First-principles data

Na3Li4Zn3Cl13 (space group P63); PBEsol; calculated density: 2.32 g/cm3
CuAu-ordered GaAlAs2 (space group P-4m2), +1.6% uniaxial strain along [001]; PBEsol; atomic volume: 22.9 Å³ per atom
zinc-blende boron nitride, (001) biaxial strain, ε = -1%; PBEsol; K_0: 408 GPa [observed: unstrained BN (cubic, F-43m): bulk modulus 387 GPa]
NaPdZr2F11 (space group #12); r²SCAN; magnetization M: 0.00 μ_B/atom
Hg2O (space group C2/c); rev-vdW-DF2; atomic volume: 19.7 Å³ per atom
ZrTi2Tc2 (space group #139); r²SCAN; α²F-weighted log-average phonon energy from r2SCAN: 20.3 meV; defect-free London length λ_L with the r2SCAN functional: 54 nm; intrinsic coherence length ξ_0 from r²SCAN: 157 nm; spread of SC gap Δ(k) over the FS, r2SCAN: 90 %; λ⟨ω²⟩ (r2SCAN): 273 meV²; J_d (clean limit): 22 MA/cm²
LaIr2Si2 (space group I4/mmm); PBEsol; calculated density: 11.16 g/cm3; DOS at the Fermi level: 0.42 per eV per atom
cesium hexafluoroniobate(V) (CsNbF6) (space group #148); r²SCAN; formation energy: -3.43 eV atom⁻¹
PtHg (space group #123); PBEsol with the coupling to phonons; γ: 1.49 mJ/(mol K²)
AlB2-type ThAl2; r2SCAN+rVV10; calculated density: 6.80 g/cm3; decomposition energy ΔE_d (compound minus competing phases): -56 meV atom⁻¹; atomization energy per atom: 5.13 eV atom⁻¹; DOS at the Fermi level: 0.16 per eV per atom [observed: density 6.822 g/cm³ (X-ray density)]
gallium orthovanadate (GaVO4) (space group #63), spin polarization neglected; r²SCAN; formation energy: -2.33 eV atom⁻¹
zinc-blende GaP (space group F-43m); r²SCAN; electron effective mass m*: 0.31 m_e [observed: electron mass 0.25 m_e (n-type, cyclotron mass, B along [100], pulsed-field cyclotron resonance)]
NaYMgSb2 (space group #156); HSE06; calculated direct gap E_g^dir: 1.83 eV
Na2AgF6 (space group #136); r²SCAN; calculated density: 3.44 g/cm3; decomposition energy ΔE_d (compound minus competing phases): 1 meV atom⁻¹; atomization energy per atom: 3.06 eV atom⁻¹
Al (space group Fm-3m), +1.5% biaxial strain in the (001) plane; PBE+D4; ρλ figure of merit for basal-plane transport: 4.977 10⁻¹⁶ Ω m²; product of resistivity and electron mean free path along the c direction: 5.183 10⁻¹⁶ Ω m²
wurtz-kesterite Li2ZnSnSe4; HSE06; calculated E_gap: 2.60 eV [observed: band gap 2.0 eV (monoclinic)]
ZnTe, doped with 10^18 cm⁻³ Li, grown at 1000 °C with anion share 0.4; VASP (PBEsol with hybrid band edges); base-10 logarithm of the hole concentration per cm³: 17.61; solid solubility as log10(atoms/cm³): 21.08; supersaturation of the dopant: -0.659 eV
L12 TmTl3; PBE (remark: 4f levels left out); calculated E_gap: 0.00 eV
LiNbI2Br4 (space group #1); HSEsol; formation energy: -0.97 eV atom⁻¹
Pr2O3 (space group C2/c); r²SCAN; atomic volume: 16.6 Å³ per atom [observed: Pr2O3 (P321): volume 15.40 Å³/atom (diffraction)]
KBr2 (space group #139); r2SCAN+rVV10; magnetization M: 0.00 μ_B/atom
NpZrCN (space group #129); r²SCAN; shear modulus G: 103 GPa; modulus of elasticity in tension: 260 GPa
Ti2W3Tc (space group #123); PBEsol; ρ(300 K): 8.1 uOhm cm
Hf2NbNiSi4 (space group Pm); PBE; DOS near E_F (about ±0.4 eV): 0.440 states/eV per atom